Calculated properties

ordered ZnTe<sub>0.25</sub>S<sub>0.75</sub> in R3m by DFT (r2SCAN) → bulk modulus K 68 GPa
Ni<sub>2</sub>CrTe<sub>3</sub> in P2<sub>1</sub>/m by r2SCAN+rVV10 → bulk modulus K 34 GPa
Ti4AuInC2 in P-6m2 by DFT (r2SCAN) → bulk modulus K 152 GPa
L12 Pt<sub>3</sub>Al by EAM (force field) → bulk modulus K 245 GPa
V6IrAl in Pm-3 by DFT (r2SCAN) → bulk modulus K 215 GPa
Ba<sub>5</sub>Nb<sub>3</sub>O<sub>3</sub>F<sub>20</sub> in P6<sub>3</sub>/m by DFT (r2SCAN) → bulk modulus K 53 GPa
ScWMoO<sub>6</sub> in P-31c by r2SCAN+U → bulk modulus K 184 GPa
Rb<sub>2</sub>HgTeS in P2<sub>1</sub>/m by r2SCAN+rVV10 → bulk modulus K 16 GPa
CsBiSTe in R3m by DFT (LDA) → bulk modulus K 37 GPa
Sc<sub>5</sub>In<sub>6</sub> in Immm by DFT (r2SCAN) → bulk modulus K 63 GPa
V2Pt9Zn in P4/mmm by DFT (r2SCAN) → bulk modulus K 249 GPa
K<sub>2</sub>S<sub>5</sub> in P2<sub>1</sub>2<sub>1</sub>2<sub>1</sub> by r2SCAN+rVV10 → bulk modulus K 18 GPa
Sr<sub>2</sub>InSn in P2<sub>1</sub>/m by DFT (r2SCAN) → bulk modulus K 33 GPa
beta-FeB in Pnma by hybrid DFT (HSE06) (remark: doubtful) → bulk modulus K 194 GPa [expt.: bulk modulus 248 GPa (powder, X-ray diffraction in a diamond anvil cell to 24 GPa)]
LaNiCuSi<sub>2</sub> in P4/nmm by DFT (r2SCAN) → bulk modulus K 123 GPa
Y2SnN2 in I4/mmm by DFT (PBEsol) → bulk modulus K 104 GPa